compound; space group; system; method; result; experimental value
cubic zinc sulfide (110)/monoclinic lutetium tantalate (010) heterojunction; -; -; r2SCAN+rVV10 with HSE06 band edges; "valence band offset ΔEv (positive if lower in LuTaO₄) 2.55 eV; conduction band offset ΔEc (positive if lower in LuTaO₄) 0.25 eV"; -
Ti3TaN4; Pm-3m; -; PBEsol with spin–orbit coupling; "Drude plasma frequency 8.5 eV; vF,rms 0.80 ×10⁶ m/s; DOS at EF summed over both spin channels 0.42 per eV per atom; electron–phonon coupling constant λ 0.96; transport e-ph coupling strength (λtr) 1.36; energy below which phonons contribute 50% of the transport coupling constant λtr 24 meV"; -
sillenite bismuth silicon oxide; -; -; HSE06 hybrid DFT; calculated band gap 3.61 eV; band gap 3.16 eV (powder, diffuse reflectance UV-vis absorption edge)
CoGaGe₂; I4/mmm, #139; -; r2SCAN meta-GGA; V/N 16.6 Å^3/atom; -
Ca₅PdZn₄; P4/mmm, #123; -; r2SCAN meta-GGA; "reflectivity (450 nm) 50 %; reflectivity (550 nm) 51 %; reflectivity (633 nm) 70 %; reflectivity (650 nm) 73 %"; -
BaCrP₂O₇; P1̄, #2; (001) facet, terminated by BaO over PO₂; r2SCAN+U; "occupied surface-state energy relative to the VBM 0.32 eV; isotropic surface stress f (tensile positive) -0.3 N/m"; -
ScPd₄Cu; Cmmm, #65; -; r2SCAN meta-GGA; "real part of the dielectric function at 633 nm 2.8; imaginary dielectric function ε2(633 nm) 23"; -
Ca3Pd2Ga4; C2/m; -; r2SCAN meta-GGA; "ε″ (interband, 3 eV) 6.5; ε″ (interband, 5 eV) 5.0"; -